PtBa2H4 (P-6m2, hexagonal) by HSE06 → calculated band gap E_g 0.7 eV
BiRa3O3Br3 (P21/m, monoclinic) by r²SCAN+rVV10 → calculated band gap E_g 3.8 eV
NaCl-type strontium monoselenide by PET-OMat-S (machine-learned potential) → V/N 31 Å3/atom; vs measured: volume 30.23 Å³/atom (diffraction)
rock-salt TlBr (Fm-3m) by PBE → V/N 39 Å3/atom; vs measured: TlBr (Pm-3m): volume 31.52 Å³/atom (diffraction)